Compound  Space group  Case  Method  Bulk modulus K [GPa]  experiment
BaCaNiZn  R3m  -  r²SCAN+rVV10  26  -
Fe4NiRh3  I4/mmm  -  DFT-r2SCAN  205  -
Tb2InGe2  P4/mbm  -  DFT-r2SCAN  74  -
FeAl31O48  R3  -  DFT-r2SCAN  255  -
AuNi3Y4  Pmm2  -  DFT-r2SCAN  83  -
CuPdSc  Cmcm  -  DFT-r2SCAN  123  -
BiGe2Pd9  P4/mmm  -  DFT-r2SCAN  162  -
Ca2O7Ru2  Ima2  -  DFT-r2SCAN  158  -
Br2COS  P21/c  on the lattice of CCl2OS  r²SCAN+D3(BJ)  20  -
CuScSe2  P3m1  -  DFT-PBEsol  80  -
LiFeAs  P4/nmm  -  DFT-r2SCAN  51  bulk modulus = 57.3 GPa (powder, X-ray diffraction in a helium-loaded diamond anvil cell)
LaNbO6PbZn  R3  -  DFT-HSE06  106  -
BaGeSr  Pnma  -  DFT-r2SCAN  28  -
Ti5V7O28  R3  -  r²SCAN+U  60  -
CuSe3Ta  Pnma  -  DFT-r2SCAN  44  -
GaInS2  C2/c  -  DFT-PBEsol  23  -
Hf7Mg5N14Zr2  C2/m  -  DFT-r2SCAN  223  -
Bi3Sb  Im-3m  -  MACE-MPA-0 (machine-learned potential)  43  -
AlPSi2  R3m  -  r²SCAN+rVV10  93  -
IrZn4Zr5  P4/mmm  -  DFT-r2SCAN  127  -
Ag2Al2Sc3  Cmmm  -  DFT-r2SCAN  81  -
AgAs2CuSr2  P-6m2  -  DFT-r2SCAN  59  -
MoN2Zr  Pnma  -  DFT-r2SCAN  292  -
Ag2CuPS4  I-4  -  DFT-r2SCAN  67  -